DFT results

Crystal	Space group	Case	experiment	Functional	Result
LaNi3Pt2	P6/mmm	-	-	DFT-r2SCAN	energy above hull 92 meV/atom; cohesive energy 5.39 eV/atom; states at Fermi level 0.65 per eV per atom; unenhanced Sommerfeld coefficient 9.18 mJ/(mol K²); density 12.04 g/cm³; formation energy with spin-orbit coupling -0.500 eV/atom
Cs4La3PaS8	R-3m	-	-	r²SCAN+rVV10	energy above hull 19 meV/atom; cohesive energy 5.02 eV/atom; states at Fermi level 0.48 per eV per atom; unenhanced Sommerfeld coefficient 18.2 mJ/(mol K²); density 4.74 g/cm³; formation energy with spin-orbit coupling -2.065 eV/atom
Zn2In3	P6_3/mmc	-	-	DFT-r2SCAN	energy above hull 15 meV/atom; cohesive energy 2.02 eV/atom; states at Fermi level 0.32 per eV per atom; unenhanced Sommerfeld coefficient 3.80 mJ/(mol K²); density 7.03 g/cm³
RhSbSe	P2_13	-	-	DFT-r2SCAN	isochoric heat capacity (50 K) 16.8 J/(mol K); isochoric heat capacity (100 K) 45.3 J/(mol K); isochoric heat capacity (200 K) 65.1 J/(mol K); isochoric heat capacity (298 K) 70.2 J/(mol K); isochoric heat capacity (600 K) 73.8 J/(mol K); isochoric heat capacity (1000 K) 74.4 J/(mol K)
MoMnAs	F-43m	-	-	PBEsol+DMFT	electronic heat capacity coefficient γ 1.656 mJ/(mol K²)
ZnAuF6	P2_1/c	-	-	DFT-r2SCAN	vibrational entropy (50 K) 21.6 J/(mol K); vibrational entropy (100 K) 66.4 J/(mol K); vibrational entropy (200 K) 149.6 J/(mol K); vibrational entropy (298 K) 212.8 J/(mol K); vibrational entropy (600 K) 340.8 J/(mol K); vibrational entropy (1000 K) 440.0 J/(mol K)
CuHg2InTe4	I-42m	-	-	DFT-r2SCAN	lowest optical phonon at the zone centre (negative if imaginary) 29.79 cm⁻¹; mean linear thermal expansion coefficient at 300 K 8.138 10⁻⁶/K; mean Grüneisen parameter at 300 K 0.877; heat capacity at constant pressure at 300 K 196.24 J/(mol K); entropy at 298.15 K 389.36 J/(mol K)
L12 Cu3Pt	-	-	-	DFT-PBEsol	lowest optical phonon at the zone centre (negative if imaginary) 143.9 cm⁻¹; mean linear thermal expansion coefficient at 300 K 11.38 10⁻⁶/K; mean Grüneisen parameter at 300 K 2.143; heat capacity at constant pressure at 300 K 97.64 J/(mol K); entropy at 298.15 K 134.04 J/(mol K)
Ta3Ir4Co	P4/mmm	in the Ta3Ir4Al lattice	-	PBEsol+DMFT	electronic heat capacity coefficient γ 50.952 mJ/(mol K²)
Ba3HfIr2O9	P6_3/mmc	-	-	DFT-r2SCAN	vibrational entropy (50 K) 32 J/(mol K); vibrational entropy (100 K) 106 J/(mol K); vibrational entropy (200 K) 248 J/(mol K); vibrational entropy (298 K) 358 J/(mol K); vibrational entropy (600 K) 591 J/(mol K); vibrational entropy (1000 K) 776 J/(mol K)
ScPt3Ga2	P63/mmc	-	-	DFT-r2SCAN	energy above hull 0.0 meV/atom; cohesive energy 5.46 eV/atom; states at Fermi level 0.29 per eV per atom; unenhanced Sommerfeld coefficient 4.02 mJ/(mol K²); density 13.3 g/cm³; formation energy with spin-orbit coupling -0.975 eV/atom
Mg2YAg	F-43m	-	-	DFT-PBEsol	lowest optical phonon at the zone centre (negative if imaginary) 104.5 cm⁻¹; mean linear thermal expansion coefficient at 300 K 18.65 10⁻⁶/K; mean Grüneisen parameter at 300 K 1.709; heat capacity at constant pressure at 300 K 98.80 J/(mol K); entropy at 298.15 K 149.48 J/(mol K)
FeTi2Te4	C2/m	-	-	PBEsol+DMFT	electronic heat capacity coefficient γ 18.697 mJ/(mol K²)
triclinic CuWO4	-	-	standard entropy = 129 J/(mol K) (298 K), highest zone-centre phonon = 906 cm⁻¹ (single crystal, Raman scattering)	harmonic phonons (r²SCAN, with PBEsol+U's Born charges)	vibrational entropy at 298 K by r2SCAN 115.2 J/(mol K); harmonic heat capacity at 298 K by r2SCAN 110.4 J/(mol K); highest phonon at Γ without the LO shift by r2SCAN 896 cm⁻¹; most imaginary phonon (negative, or 0 if there is none) by r2SCAN 0 cm⁻¹; lowest optical phonon at Γ (negative if imaginary) by r2SCAN 95 cm⁻¹; mean phonon frequency by r2SCAN 384 cm⁻¹
MgRuPtAl	F-43m	-	-	DFT-r2SCAN	energy above hull 75 meV/atom; cohesive energy 5.07 eV/atom; states at Fermi level 0.29 per eV per atom; unenhanced Sommerfeld coefficient 2.76 mJ/(mol K²); density 10.23 g/cm³; formation energy with spin-orbit coupling -0.734 eV/atom
AcHICl	R3m	-	-	r²SCAN+rVV10	isochoric heat capacity (50 K) 37.2 J/(mol K); isochoric heat capacity (100 K) 59.6 J/(mol K); isochoric heat capacity (200 K) 72.4 J/(mol K); isochoric heat capacity (298 K) 79.2 J/(mol K); isochoric heat capacity (600 K) 91.2 J/(mol K); isochoric heat capacity (1000 K) 96.4 J/(mol K)
LaZn2P2	P-3m1	-	-	DFT-r2SCAN	energy above hull 46 meV/atom; cohesive energy 3.58 eV/atom; states at Fermi level 0.37 per eV per atom; unenhanced Sommerfeld coefficient 4.40 mJ/(mol K²); density 5.49 g/cm³
CrMnAl2	-	(110)-oriented film, roughly 10 angstroms thick	-	PBEsol+DMFT	electronic heat capacity coefficient γ 11.944 mJ/(mol K²)
NiCuIn4	P4/mmm	-	-	DFT-r2SCAN	energy above hull 0.0 meV/atom; cohesive energy 3.16 eV/atom; states at Fermi level 0.35 per eV per atom; unenhanced Sommerfeld coefficient 5.04 mJ/(mol K²); density 8.01 g/cm³
NbTe3	Cmcm	-	-	PBEsol+DMFT	electronic heat capacity coefficient γ 4.544 mJ/(mol K²)
Ti2TaAu	P4/mmm	-	-	DFT-r2SCAN	energy above hull 61 meV/atom; cohesive energy 5.44 eV/atom; states at Fermi level 0.93 per eV per atom; unenhanced Sommerfeld coefficient 8.80 mJ/(mol K²); density 11.57 g/cm³; formation energy with spin-orbit coupling -0.282 eV/atom
Nb2Ru5ZnB2	P4/mbm	-	-	DFT-r2SCAN	energy above hull 0.0 meV/atom; cohesive energy 6.28 eV/atom; states at Fermi level 0.49 per eV per atom; unenhanced Sommerfeld coefficient 11.6 mJ/(mol K²); density 10.14 g/cm³
Mg2RuGa3	P6_3/mmc	-	-	DFT-r2SCAN	energy above hull 48 meV/atom; cohesive energy 3.33 eV/atom; states at Fermi level 0.49 per eV per atom; unenhanced Sommerfeld coefficient 6.90 mJ/(mol K²); density 6.01 g/cm³
Heusler Rh2CuSn	Fm-3m	-	-	PET-OMAD-S (machine-learned potential)	lowest optical phonon at the zone centre (negative if imaginary) 168.1 cm⁻¹; mean linear thermal expansion coefficient at 300 K 10.64 10⁻⁶/K; mean Grüneisen parameter at 300 K 2.170; heat capacity at constant pressure at 300 K 96.84 J/(mol K); entropy at 298.15 K 137.20 J/(mol K)